hybrid DFT (HSE06) gives CaCl₈Li₆ (Fm-3m) a calculated direct gap Eg^dir of 7.50 eV.
hybrid DFT (HSE06) predicts that FMoNb₁₅O₄₀ (C2) has a calculated direct gap Eg^dir of 3.45 eV.
hybrid DFT (HSE06) predicts that Hg2SiTe4 (I-42m) has a calculated direct gap Eg^dir of 1.46 eV, a calculated E_gap with SO coupling of 1.16 eV and a calculated smallest direct gap including spin–orbit coupling (SOC) of 1.16 eV.
hybrid DFT (HSE06) gives Br₈Cu₂RbU (P-1) a calculated direct gap Eg^dir of 0.23 eV.
hybrid DFT (HSE06) gives Fe2AsSe3 (Pm) a calculated direct gap Eg^dir of 0.49 eV.
GW (G0W0 from r²SCAN) gives AgCd₂GaSe₄ (I-42m) a calculated direct gap Eg^dir of 1.56 eV, a quasiparticle renormalization factor Z at the VBM of 0.76, a Z factor at the conduction band edge of 0.79, a calculated E_gap with SO coupling of 1.51 eV and a calculated smallest direct gap including spin–orbit coupling (SOC) of 1.51 eV. When AgCd2GaSe4 (phase not stated) is measured, the band gap is 1.74 eV (77 K, approximate value). When AgCd2GaSe4 (Pmn21) is measured, the band gap is 1.7 eV (293 K, optical absorption edge).
hybrid DFT (HSE06) gives CaCO₃·H₂O (Cmcm) a calculated direct gap Eg^dir of 6.38 eV.
hybrid DFT (HSE06) gives C₂₈H₂₀Br₂HgN₈O₂ (P-1) a calculated direct gap Eg^dir of 2.50 eV, a calculated E_gap with SO coupling of 2.50 eV and a calculated smallest direct gap including spin–orbit coupling (SOC) of 2.50 eV.